formula & space group & case & theory & remark & result & lab value \\
\hline
Zr3MnPd12 & P4/mmm & - & DFT (r2SCAN) & - & 4d orbital population per Zr atom (occupied states) 2.8; band center ε_4d − E$_{F}$ of occupied Zr states -3.21 eV; 3d orbital population per Mn atom (occupied states) 5.4; band center ε_3d − E$_{F}$ of occupied Mn states -3.00 eV; 4d orbital population per Pd atom (occupied states) 9.3; band center ε_4d − E$_{F}$ of occupied Pd states -3.08 eV & - \\
PbRhAgS$_{4}$ & Imma & - & DFT (r2SCAN) & without LO-TO splitting & highest-frequency Γ mode without LO–TO splitting 353 1/cm & - \\
MoSb$_{2}$O$_{6}$ & P$\bar{1}$ & - & r²SCAN + spin-orbit coupling & - & intrinsic thermopower at 900 K -288 μV K⁻¹ & - \\
tetragonal CuGaS$_{2}$ (101)/tetragonal CuAlS$_{2}$ (101) interface, coincidence cell 2 & - & - & r²SCAN+rVV10 & - & W$_{sep}$ 1.58 J/m^2; minimum film–substrate interatomic distance 2.26 Å; interfacial dipole step Δ$_{dip}$ -0.30 eV & - \\
Sr$_{2}$Sb$_{2}$O$_{2}$Se$_{3}$ & C2/m & substitutional N impurity at the O site (N$_\text{O}$), in the growth that favours it most & r²SCAN with HSE06 band edges & By its imaginary polar vibration the perfect crystal would distort at 0 K, and these numbers are for the undistorted form & formation energy (charge 0, Fermi level at VBM) 3.01 eV; formation energy (charge -1, Fermi level at VBM) 3.01 eV & - \\
HgB$_{2}$GeO$_{6}$ & R$\bar{3}$ & - & HSE06+BSE & - & n at 589 nm including e–h interaction 1.998 & - \\
La$_{4}$N$_{2}$Te$_{2}$Se & C2/m & negative charge carriers (e⁻) & r²SCAN + spin-orbit coupling & The undoped crystal's own electrons and holes change the coefficient by 10 μV/K or more up to 10¹⁸ per cm³ at 900 K, and the second set's often at heavier doping and lower temperature too. Those values hang on the gap, and on giving electrons and holes the same relaxation time. r2SCAN usually makes a gap too narrow. HSE06 gives these bands a gap of 1.21 eV & Seebeck coefficient at 600 K and a carrier concentration of 1e+18 cm⁻³ -643 μV K⁻¹; Seebeck coefficient at 600 K and a carrier concentration of 1e+19 cm⁻³ -446 μV K⁻¹; Seebeck coefficient at 600 K and a carrier concentration of 1e+20 cm⁻³ -249 μV K⁻¹; Seebeck coefficient at 600 K and a carrier concentration of 1e+21 cm⁻³ -64 μV K⁻¹ & - \\
orthorhombic ScAlN$_{2}$ (110) [wurtzite (10-10)]/tetragonal Cu$_{2}$HgSiTe$_{4}$ (110) interface & - & - & r²SCAN+rVV10 & - & W$_{sep}$ 0.89 J/m^2; shortest distance across the interface 1.88 Å; interface dipole (ID) -0.99 eV & - \\
zircon (ZrSiO$_{4}$) & - & Al–La defect pair (Al$_\text{Si}$–La$_\text{Zr}$) & DFT (r2SCAN) & - & E(d = 4.68 Å) − E(nearest pair) for q = -2 (lowest found) -0.27 eV & - \\
BiCu2O2(PO4) & Pnma & at 600 K & DFT (r2SCAN) & - & κ$_{L}$ along a 0.82 W/(m K); lattice contribution to the b-axis thermal conductivity 2.4 W/(m K); c-axis lattice thermal conductivity 1.2 W/(m K) & - \\
CoLa$_{8}$BaSi$_{6}$O$_{26}$ & P1 & - & r²SCAN+U & - & cell volume per atom 13.8 Å3/atom & - \\
Sr$_{3}$Li$_{4}$Si$_{2}$N$_{6}$ & C2/m & - & hybrid DFT (HSE06) & - & high-frequency dielectric constant ε$_{∞}$ 4.49; refractive index 2.12; birefringence magnitude 0.083; sub-bandgap reflectance 0.129; electronic polarizability 23.5 Å³ per formula unit & - \\
amorphous In2O3 & - & Nb on In's site, mean over sites, Fermi level at the valence band's top, against bcc Nb and tetragonal In & DFT (r2SCAN) & the same calculation in HSE06 failed its lab check; a learned potential made the glass; only 1 of 6 sites gave a value & defect formation energy (q = 0) -2.37 eV & - \\
C11H12N4O & P-1 & - & r²SCAN+rVV10 & - & hole effective mass along the a axis 1.8 m0 & - \\
ordered Cs$_{1.5}$Na$_{1.5}$Bi & P3m1 & - & r²SCAN+rVV10 & - & Na–Bi nearest-neighbor distance 3.28 Å; d$_{NN}$(Na–Na) 3.48 Å; Cs–Na nearest-neighbor distance 3.65 Å; Cs–Bi nearest-neighbor distance 3.84 Å & - \\
La3O4At & P4/mmm & - & r²SCAN shifted to the HSE06 gap & - & n(0) 2.12; high-frequency dielectric constant ε$_{∞}$ 4.49; n at 589 nm 2.18; long-wavelength refractive-index anisotropy 0.112; birefringence (λ = 589 nm) 0.130; Abbe number 24 & - \\
CaGdCuTe3 & Cmcm & - & r²SCAN+rVV10 shifted to the HSE06 gap & - & n(0) 2.96; high-frequency dielectric constant ε$_{∞}$ 8.79; n at 589 nm 3.53; long-wavelength refractive-index anisotropy 0.048; birefringence (λ = 589 nm) 0.164; direct optical absorption onset E$_{onset}$ at 1 μm⁻¹ 1.52 eV & - \\
L12 Pt$_{3}$Cr & Pm$\bar{3}$m & - & revPBE & - & Cr spin moment 2.82 Bohr magnetons; Pt spin moment 0.07 Bohr magnetons & ordered moment 2.88 μB (for Cr, polarized neutron diffraction), ordered moment 0.27 μB (Cu3Au type, for Pt, ordered state) \\
Y3Au4Ge2Si2 & Immm & - & DFT (r2SCAN) & - & worst-axis resistivity scaling figure of merit ρ$_{0}$ × λ 68.6 ×10⁻¹⁶ Ω m² & - \\
ordered Zr$_{0.5}$Ti$_{0.5}$N & R$\bar{3}$m & - & r²SCAN, with independent particles & - & film extinction coefficient at 193 nm 1.79; film refractive index at 193 nm 2.42; thickness needed to block 193 nm light to OD 3 58 nm & - \\
Hf$_{3}$PN$_{6}$ & Cmc2$_{1}$ & - & HSE06 + spin-orbit coupling & - & Seebeck tensor component S$_{aa}$ at 300 K without doping 28 μV K⁻¹; Seebeck tensor component S$_{aa}$ at 600 K without doping 54 μV K⁻¹; Seebeck tensor component S$_{aa}$ at 900 K without doping 82 μV K⁻¹; Seebeck tensor component S$_{bb}$ at 300 K without doping 16 μV K⁻¹; Seebeck tensor component S$_{bb}$ at 600 K without doping 31 μV K⁻¹; Seebeck tensor component S$_{bb}$ at 900 K without doping 52 μV K⁻¹ & - \\
PtNi$_{3}$N & Pm$\bar{3}$m & - & optB88-vdW & - & softest optical mode frequency at q = 0 (negative if unstable) 122.5 1/cm & - \\
Sr2ScGaSe5 & Cmc21 & at 300 K & r²SCAN+rVV10 & - & phononic part of the thermal conductivity 2.1 W/(m K); lattice contribution to thermal conductivity in the isotopically pure limit 2.1 W/(m K); lattice thermal conductivity at a grain size of 100 nm 1.6 W/(m K); lattice thermal diffusivity 1.4 mm²/s; ρc_v 1.55 MJ/(m³ K); anharmonic phonon line width in % of frequency (heat-capacity-weighted average) 1.6 & - \\
AlGaCu$_{2}$O$_{4}$ & P$\bar{3}$m1 & - & DFT (r2SCAN) & - & high-frequency dielectric constant ε$_{∞}$ 5.36; lowest optical phonon frequency ω$_{opt}$(Γ) 64 1/cm; highest zone-centre phonon wavenumber with the longitudinal-optical (LO) correction 849 1/cm; average frequency ω$_{avg}$ of the polar lattice vibrations 457 1/cm & - \\
RuCeAsO & P4/nmm & - & DFT (r2SCAN) & - & worst-axis resistivity scaling figure of merit ρ$_{0}$ × λ 133 ×10⁻¹⁶ Ω m²; charge-current spin polarization P$_{j}$ -62 % & - \\
B1 ScN & - & +1.5% uniaxial strain along [111] & hybrid DFT (HSE06) & - & calculated E$_{g}$ (direct) 1.956 eV; strain energy 3.468 meV per atom; σ (uniaxial, tension positive) 6.573 GPa & unstrained ScN (rock-salt, Fm-3m): smallest direct gap 2.1 eV \\
TiCuGdLaO$_{6}$ & Pc & - & HSE06, on the structure from r²SCAN+U & - & high-frequency dielectric constant ε$_{∞}$ 4.97 & - \\
ZrPtSn & F-43m & (100) surface, ending in half a plane of Pt over ZrSn, from the bulk band edges & DFT (r2SCAN) & - & surface electron affinity χ 3.57 eV & - \\
Pt$_{3}$NiSr$_{2}$Si$_{4}$ & P$\bar{4}$m2 & - & PET-OMat-S (machine-learned potential) & - & cell volume per atom 18.2 Å3/atom & - \\
monoclinic double perovskite HfMgLa$_{2}$O$_{6}$ & - & p-type carriers & r²SCAN + spin-orbit coupling & - & maximum PF/τ at 300 K 10 ×10¹⁰ W/(m K² s) & - \\
Al$_{4}$AgIrY$_{2}$ & Amm2 & - & DFT (r2SCAN) & - & worst-axis resistivity scaling figure of merit ρ$_{0}$ × λ 44.7 ×10⁻¹⁶ Ω m² & - \\
Zr$_{2}$AtCl$_{5}$ & Amm2 & - & r²SCAN shifted to the HSE06 gap + spin-orbit coupling & - & high-frequency dielectric constant ε$_{∞}$ 10.7; long-wavelength refractive-index anisotropy 2.967; birefringence (λ = 589 nm) 1.207; direct optical absorption onset E$_{onset}$ at 1 μm⁻¹ 0.88 eV & - \\